PBEsol+D3(BJ) predicts that Li$_2$O (Fm-3m) (uniaxially strained by +4.5% along [001], zero transverse strain) has a calculated smallest direct gap of 5.071 eV.
DSH+SOC predicts that CdHgZn$_4$Se$_6$ (P3m1) has a calculated smallest direct gap of 1.419 eV.
In the lab, ZnTe (P63mc) shows a band gap of 2.3 eV (nanostructure, micro-photoluminescence of single nanowires at room temperature). HSE06 predicts that wurtzite ZnTe (P6$_3$mc) (external pressure of 1 GPa) has a calculated smallest direct gap of 2.357 eV.
HSE06+D3(BJ) gives C$_4$H$_8$N$_{10}$O$_8$ (P-1) (-1.5% biaxial strain parallel to (001)) a calculated smallest direct gap of 3.788 eV.
HSE03 gives a two-dimensional (2D) nanosheet of Sb$_2$SSe$_2$ (bilayer, parallel stacking, Se over Se) a calculated smallest direct gap of 0.829 eV.
GAM gives LiYBr$_4$ (C2/m) a calculated smallest direct gap of 3.104 eV.
DD-PBE0 gives Sr2MgO2ClBr (I4mm) a calculated smallest direct gap of 6.799 eV.
HSE06 gives C$_5$OsSe$_5$ (C2/c) (same cell size and shape as C$_5$FeSe$_5$) a calculated smallest direct gap of 1.859 eV.
LDA gives the CaP$_4$(010) surface (P2$_1$/c) (5.2 Å thick) a calculated smallest direct gap of 0.631 eV.
PBEsol gives Ca$_3$SnSe$_4$ (P4/mmm) (-2.4% biaxial strain parallel to (001)) (remark: doubtful: the gap is so narrow that the bands may be crossed or inverted) a calculated smallest direct gap of 0.067 eV.
mBEEF predicts that Ca$_4$SbTe$_2$Cl (I4/mmm) has a calculated smallest direct gap of 1.829 eV.
mBEEF gives BaBe$_2$N$_2$ (I4/mcm) a calculated smallest direct gap of 1.814 eV.
r²SCAN predicts that scheelite SrWO4 (I41/a) (+0.8% uniaxial strain along [110]) has a calculated smallest direct gap of 4.948 eV.
HSE06 gives SrCu$_2$SiSe$_4$ (I-42m) a calculated smallest direct gap of 1.928 eV and a hole mass (harmonic mean over directions) of 0.548 m_e.
r²SCAN0 gives CS$_2$ (Pnma) a calculated smallest direct gap of 5.220 eV.
mBEEF predicts that Ga2Al2BP5 (R3m) (+1% biaxial strain in the (10-10) plane) has a calculated smallest direct gap of 1.229 eV.
DD-r²SCANH gives GaAlTeS (P3m1) a calculated smallest direct gap of 1.958 eV.
SCAN+rVV10 predicts that Ba$_2$PdPtH$_8$ (C2/m) has a calculated smallest direct gap of 2.443 eV.
OFR2 predicts that BaPb$_2$P$_2$O$_8$ (R3m) has a calculated smallest direct gap of 3.892 eV.
DD-RSH-CAM predicts that MgBe$_2$F$_6$ (P-31m) has a calculated smallest direct gap of 15.56 eV.
r²SCAN predicts that In$_2$AlGaP$_2$Sb$_2$ (Cm) (-2.4% biaxial strain parallel to (010)) has a calculated smallest direct gap of 1.027 eV.
As measured, unstrained SiC (cubic, F-43m) has a smallest direct gap of 6.0 eV (300 K). HSE06 gives SiC (Imm2) (+2.25% biaxial strain in the (010) plane, other dimensions held) a calculated smallest direct gap of 2.568 eV.
HSE06 predicts that Cu2HgSiS4 (Pc) has a calculated smallest direct gap of 1.962 eV.
Measurements on HfSe2 (1T, P-3m1) find a smallest direct gap of 2.02 eV (reflectivity). HSE06+D3 predicts that HfSe$_2$ (R-3m) has a calculated smallest direct gap of 2.217 eV.